DFT results

cubic Mg4Ni3AgSb4 (space group P-43m) by PET-OMAD-S (machine-learned potential) -> mean linear thermal expansion coefficient at 300 K 13.74 10⁻⁶/K, mean Grüneisen parameter at 300 K 1.617, heat capacity at constant pressure at 300 K 287.4 J/(mol K), entropy at 298.15 K 398.2 J/(mol K)
cubic ordered PbSe0.25S0.75 (space group Pm-3m) by DFT (PBEsol) -> mean linear thermal expansion coefficient at 300 K 23.13 10⁻⁶/K, mean Grüneisen parameter at 300 K 2.623, heat capacity at constant pressure at 300 K 51.26 J/(mol K), entropy at 298.15 K 93.96 J/(mol K)
cubic ordered Sr0.75Ca0.25 (space group Pm-3m) by PET-OMAD-S (machine-learned potential) -> mean linear thermal expansion coefficient at 300 K 23.70 10⁻⁶/K, mean Grüneisen parameter at 300 K 1.099, heat capacity at constant pressure at 300 K 25.19 J/(mol K), entropy at 298.15 K 50.62 J/(mol K)
rock-salt SrTe (space group Fm-3m) by PET-OMAD-S (machine-learned potential) -> mean linear thermal expansion coefficient at 300 K 14.00 10⁻⁶/K, mean Grüneisen parameter at 300 K 1.228, heat capacity at constant pressure at 300 K 49.70 J/(mol K), entropy at 298.15 K 92.10 J/(mol K)
rock-salt RbI (space group Fm-3m) by DFT (PBEsol) -> mean linear thermal expansion coefficient at 300 K 41.50 10⁻⁶/K, mean Grüneisen parameter at 300 K 1.625, heat capacity at constant pressure at 300 K 52.56 J/(mol K), entropy at 298.15 K 118.22 J/(mol K); vs observed: linear thermal expansion coefficient = 39 10⁻⁶/K (rocksalt, 293 K), Grüneisen parameter = 1.5 (expansion), heat capacity = 12.38 cal/(mol K) (298 K), standard entropy = 118 J/(mol K) (cubic, 298 K)
CsCl-type RuSi (space group Pm-3m) by PET-OMAD-S (machine-learned potential) -> mean linear thermal expansion coefficient at 300 K 9.670 10⁻⁶/K, mean Grüneisen parameter at 300 K 2.418, heat capacity at constant pressure at 300 K 45.32 J/(mol K), entropy at 298.15 K 49.92 J/(mol K)
cubic potassium hydride (KH) (space group Fm-3m) by DFT (LDA) (remark: doubtful) -> mean linear thermal expansion coefficient at 300 K 29.25 10⁻⁶/K, mean Grüneisen parameter at 300 K 1.043, heat capacity at constant pressure at 300 K 37.56 J/(mol K), entropy at 298.15 K 48.02 J/(mol K); vs observed: linear thermal expansion coefficient = 39 10⁻⁶/K (293 to 673 K), heat capacity = 38 J/(mol K) (298 K)
ZnTe (space group F-43m) by DFT (LDA) -> mean linear thermal expansion coefficient at 300 K 7.618 10⁻⁶/K, mean Grüneisen parameter at 300 K 0.867, heat capacity at constant pressure at 300 K 48.22 J/(mol K), entropy at 298.15 K 80.04 J/(mol K); vs observed: linear thermal expansion coefficient = 8.33 10⁻⁶/K (298 K), Grüneisen parameter = 0.07 (zincblende, low-temperature limit, from thermal expansion), heat capacity = 49.48 J/(mol K) (298 K, from fit to measured heat capacities, calorimetry), standard entropy = 79.496 J/(mol K)
Cu3Ir (space group Pm-3m) by PET-OMAD-S (machine-learned potential) -> mean linear thermal expansion coefficient at 300 K 12.64 10⁻⁶/K, mean Grüneisen parameter at 300 K 2.281, heat capacity at constant pressure at 300 K 96.84 J/(mol K), entropy at 298.15 K 135.24 J/(mol K)
Mg8Sn3Si (space group Pm-3m) by DFT (PBEsol) -> mean linear thermal expansion coefficient at 300 K 15.76 10⁻⁶/K, mean Grüneisen parameter at 300 K 1.402, heat capacity at constant pressure at 300 K 285.5 J/(mol K), entropy at 298.15 K 387.0 J/(mol K)
fcc Ir (space group Fm-3m) by DFT (PBEsol) -> mean linear thermal expansion coefficient at 300 K 6.065 10⁻⁶/K, mean Grüneisen parameter at 300 K 2.436, heat capacity at constant pressure at 300 K 24.87 J/(mol K), entropy at 298.15 K 35.00 J/(mol K); vs observed: linear thermal expansion coefficient = 6.8 10⁻⁶/K (approximate design value), Grüneisen parameter = 1.97, heat capacity = 25.7 J/(mol K) (fcc, 293 K), standard entropy = 35.48 J/(mol K) (fcc, 298.15 K)
cubic YCd (space group Pm-3m) by DFT (PBEsol) -> mean linear thermal expansion coefficient at 300 K 12.00 10⁻⁶/K, mean Grüneisen parameter at 300 K 1.390, heat capacity at constant pressure at 300 K 51.02 J/(mol K), entropy at 298.15 K 92.06 J/(mol K)
half-Heusler lithium zinc phosphide (LiZnP) by DFT (PBEsol) -> mean linear thermal expansion coefficient at 300 K 14.86 10⁻⁶/K, mean Grüneisen parameter at 300 K 1.332, heat capacity at constant pressure at 300 K 66.09 J/(mol K), entropy at 298.15 K 73.29 J/(mol K)
tetragonal ordered Hf0.75Ti0.25H2 (space group I4/mmm) by PET-OMAD-S (machine-learned potential) -> mean linear thermal expansion coefficient at 300 K 6.409 10⁻⁶/K, mean Grüneisen parameter at 300 K 1.284, heat capacity at constant pressure at 300 K 29.646 J/(mol K), entropy at 298.15 K 39.42 J/(mol K)
cubic ordered SrTe0.25Se0.75 (space group Pm-3m) by PET-OMAD-S (machine-learned potential) -> mean linear thermal expansion coefficient at 300 K 14.89 10⁻⁶/K, mean Grüneisen parameter at 300 K 1.524, heat capacity at constant pressure at 300 K 49.68 J/(mol K), entropy at 298.15 K 85.76 J/(mol K)
rock-salt ZnO (space group Fm-3m) by DFT (LDA) -> mean linear thermal expansion coefficient at 300 K 12.51 10⁻⁶/K, mean Grüneisen parameter at 300 K 2.082, heat capacity at constant pressure at 300 K 43.58 J/(mol K), entropy at 298.15 K 46.42 J/(mol K); vs observed: ZnO (Fm-3m): linear thermal expansion coefficient = 15.9 10⁻⁶/K (nanostructure, 298 K, X-ray powder diffraction); ZnO (wurtzite, P63mc): heat capacity = 40.2 J/(mol K) (298 K), standard entropy = 43.9 J/(mol K); ZnO (zincite, P63mc): Grüneisen parameter = 0.814 (298 K)
BaSr3O4 (space group Pm-3m) by DFT (LDA) -> mean linear thermal expansion coefficient at 300 K 12.40 10⁻⁶/K, mean Grüneisen parameter at 300 K 1.688, heat capacity at constant pressure at 300 K 185.20 J/(mol K), entropy at 298.15 K 239.68 J/(mol K)
Au (space group Fm-3m) by DFT (PBEsol) -> mean linear thermal expansion coefficient at 300 K 14.67 10⁻⁶/K, mean Grüneisen parameter at 300 K 3.193, heat capacity at constant pressure at 300 K 25.74 J/(mol K), entropy at 298.15 K 48.15 J/(mol K); vs observed: linear thermal expansion coefficient = 14.3 10⁻⁶/K (fcc, 273 to 373 K), Grüneisen parameter = 3.03 (293 K, from expansion), heat capacity = 25.6 J/(mol K) (fcc, 293 K), standard entropy = 47.4 J/(mol K) (fcc, 298.15 K)
cubic CuPd3 (space group Pm-3m) by PET-OMAD-S (machine-learned potential) -> mean linear thermal expansion coefficient at 300 K 12.38 10⁻⁶/K, mean Grüneisen parameter at 300 K 2.341, heat capacity at constant pressure at 300 K 97.44 J/(mol K), entropy at 298.15 K 137.92 J/(mol K)
B1 rubidium fluoride (RbF) by PET-OMAD-S (machine-learned potential) -> mean linear thermal expansion coefficient at 300 K 37.08 10⁻⁶/K, mean Grüneisen parameter at 300 K 1.764, heat capacity at constant pressure at 300 K 50.90 J/(mol K), entropy at 298.15 K 81.08 J/(mol K); vs observed: linear thermal expansion coefficient = 27 10⁻⁶/K (rock-salt), Grüneisen parameter = 1.427 (rock salt, 300 K, pulse ultrasonic), heat capacity = 50.6 J/(mol K) (298.15 K), standard entropy = 75 J/(mol K) (cubic, 298 K)
B1 niobium carbide (NbC), under 6 GPa by PET-OMAD-S (machine-learned potential) -> mean linear thermal expansion coefficient at 300 K 8.844 10⁻⁶/K, mean Grüneisen parameter at 300 K 2.747, heat capacity at constant pressure at 300 K 38.00 J/(mol K), entropy at 298.15 K 39.30 J/(mol K); vs observed: NbC (B1, Fm-3m) at ambient pressure: heat capacity = 36.8 J/(mol K); NbC (NaCl type, Fm-3m) at ambient pressure: standard entropy = 8.38 cal/(mol K) (298 K); NbC (fcc, Fm-3m) at ambient pressure: linear thermal expansion coefficient = 6.7 10⁻⁶/K
aluminum nitride (AlN) by DFT (PBEsol) -> mean linear thermal expansion coefficient at 300 K 2.931 10⁻⁶/K, mean Grüneisen parameter at 300 K 0.732, heat capacity at constant pressure at 300 K 30.60 J/(mol K), entropy at 298.15 K 20.82 J/(mol K); vs observed: linear thermal expansion coefficient = 4.6 10⁻⁶/K (98% AlN ceramic), heat capacity = 29.2 J/(mol K), standard entropy = 20.2 J/(mol K) (single crystal, 298 K)
rock-salt rubidium bromide (RbBr) (space group Fm-3m) by DFT (PBE) -> mean linear thermal expansion coefficient at 300 K 43.84 10⁻⁶/K, mean Grüneisen parameter at 300 K 1.646, heat capacity at constant pressure at 300 K 52.68 J/(mol K), entropy at 298.15 K 111.50 J/(mol K); vs observed: linear thermal expansion coefficient = 38.9 10⁻⁶/K (NaCl type), Grüneisen parameter = 1.47 (300 K), heat capacity = 52.84 J/(mol K) (298 K), standard entropy = 108.3 J/(mol K) (298.2 K, heat capacity integration)
B2 ScZn (space group Pm-3m) by DFT (PBEsol) -> mean linear thermal expansion coefficient at 300 K 11.98 10⁻⁶/K, mean Grüneisen parameter at 300 K 1.340, heat capacity at constant pressure at 300 K 49.38 J/(mol K), entropy at 298.15 K 71.06 J/(mol K)
cubic CoRu3Al4 (space group Im-3m) by PET-OMAD-S (machine-learned potential) -> mean linear thermal expansion coefficient at 300 K 8.495 10⁻⁶/K, mean Grüneisen parameter at 300 K 1.778, heat capacity at constant pressure at 300 K 178.40 J/(mol K), entropy at 298.15 K 192.24 J/(mol K)
AlB2-type tantalum diboride (TaB2) (space group P6/mmm) by DFT (PBEsol) -> mean linear thermal expansion coefficient at 300 K 6.081 10⁻⁶/K, mean Grüneisen parameter at 300 K 1.908, heat capacity at constant pressure at 300 K 50.34 J/(mol K), entropy at 298.15 K 47.58 J/(mol K); vs observed: linear thermal expansion coefficient = 8.2 10⁻⁶/K (300 to 1300 K), heat capacity = 11.5 cal/(mol K), standard entropy = 44.4 J/(mol K) (298 K)
zinc-blende BP (space group F-43m) by DFT (LDA) -> mean linear thermal expansion coefficient at 300 K 2.819 10⁻⁶/K, mean Grüneisen parameter at 300 K 0.700, heat capacity at constant pressure at 300 K 29.00 J/(mol K), entropy at 298.15 K 19.402 J/(mol K); vs observed: linear thermal expansion coefficient = 3.2 10⁻⁶/K (zinc blende, 300 K, single-crystal XRD plus neutron powder diffraction), heat capacity = 29.6 J/(mol K) (300 K), standard entropy = 26.8 J/(mol K) (zincblende, 298.15 K)
potassium chloride (KCl) by DFT (PBEsol) -> mean linear thermal expansion coefficient at 300 K 38.06 10⁻⁶/K, mean Grüneisen parameter at 300 K 1.607, heat capacity at constant pressure at 300 K 51.22 J/(mol K), entropy at 298.15 K 82.98 J/(mol K); vs observed: linear thermal expansion coefficient = 37 10⁻⁶/K (rocksalt, 293 K), Grüneisen parameter = 1.6 (298.15 K, thermodynamic), heat capacity = 51.3 J/(mol K) (298 K), standard entropy = 19.73 cal/(mol K) (sylvite, 298 K)
face-centered cubic lithium (Li) by DFT (PBEsol) -> mean linear thermal expansion coefficient at 300 K 38.24 10⁻⁶/K, mean Grüneisen parameter at 300 K 0.833, heat capacity at constant pressure at 300 K 23.57 J/(mol K), entropy at 298.15 K 26.68 J/(mol K); vs observed: Li (Im-3m): linear thermal expansion coefficient = 46 10⁻⁶/K (298 K), Grüneisen parameter = 0.81; Li (Na type (bcc), Im-3m): standard entropy = 29.1 J/(mol K) (298 K); Li (phase not stated): heat capacity = 24.8 J/(mol K) (298.15 K, 99.95% Li, previously cooled to 85 K, repeat run)
copper (Cu) by DFT (PBEsol) -> mean linear thermal expansion coefficient at 300 K 14.20 10⁻⁶/K, mean Grüneisen parameter at 300 K 2.037, heat capacity at constant pressure at 300 K 24.24 J/(mol K), entropy at 298.15 K 31.25 J/(mol K); vs observed: linear thermal expansion coefficient = 17 10⁻⁶/K (cubic, 298 K), Grüneisen parameter = 2 (fcc), heat capacity = 24.1 J/(mol K) (fcc, 293 K), standard entropy = 33.15 J/(mol K) (native copper, 298 K)
cubic ordered In0.75Ga0.25Sb (space group P-43m) by DFT (PBEsol) -> mean linear thermal expansion coefficient at 300 K 5.751 10⁻⁶/K, mean Grüneisen parameter at 300 K 0.634, heat capacity at constant pressure at 300 K 48.36 J/(mol K), entropy at 298.15 K 86.20 J/(mol K)
AlGa3P4 (space group P-43m) by PET-OMAD-S (machine-learned potential) -> mean linear thermal expansion coefficient at 300 K 4.352 10⁻⁶/K, mean Grüneisen parameter at 300 K 0.585, heat capacity at constant pressure at 300 K 173.52 J/(mol K), entropy at 298.15 K 205.44 J/(mol K)